Simulation summary

Crystal & Symmetry & System & Theory & Remark & Result & observed \\
\hline
BaIrGa$_2$(11$\bar{2}$0) surface & R$\bar{3}$m, rhombohedral & t$_{film}$ = 12.8 Å & LDA & doubtful: it includes the strain energy of another functional's geometry & surface energy γ 1.3 J/m² & - \\
Fe$_3$Sn & Pmmn, orthorhombic & - & r2SCAN & - & average volume per atom 14 Å3/atom & Fe3Sn (P63/mmc): volume 13.98 Å³/atom (diffraction) \\
Mg2HfZrN4 & P2/m & - & PET-OMAD-S+D3(BJ) (machine-learned potential) & - & VRH shear modulus G 142.4 GPa; Young's modulus (Voigt–Reuss–Hill average) 341.1 GPa; Hill-averaged Poisson ratio 0.198; longitudinal sound velocity v$_l$ (polycrystalline) 7.283 km/s; polycrystalline transverse sound velocity 4.471 km/s; θ$_D$ from the mean sound velocity 662.5 K & - \\
YBi$_4$S$_7$ & Cm, monoclinic & - & r2SCAN+rVV10 & - & Y 4d contribution to N(E$_F$) in states per eV per Y atom 0.040; Bi 6s contribution to N(E$_F$) in states per eV per Bi atom 0.005; Bi 6p contribution to N(E$_F$) in states per eV per Bi atom 0.48; S 3p contribution to N(E$_F$) in states per eV per S atom 0.055 & - \\
Na2SnH2F8 & C2/m & - & r2SCAN & - & electron effective mass at 11° from the normal to the ab plane 0.71 m_0; m$_e$* along b 0.74 m_0; electron effective mass at 11° from the a axis 0.75 m_0 & - \\
Y$_6$C$_2$Se$_3$S & C2/m, monoclinic & - & r2SCAN & - & small-sphere absorption in water over the 400–700 nm range 12 μm²/μm³; small-sphere absorption in water over the 700–1350 nm range 15 μm²/μm³ & - \\
HfAuZn$_2$ & Cmcm, orthorhombic & - & r2SCAN & - & lightness in the CIE L*a*b* color space 79; CIE a* -2; b* value 1; CIELAB chroma 2 & - \\
La$_3$PtBi$_2$Sb & R3m, rhombohedral & - & r2SCAN+D4 & - & B$_0$ 68 GPa & - \\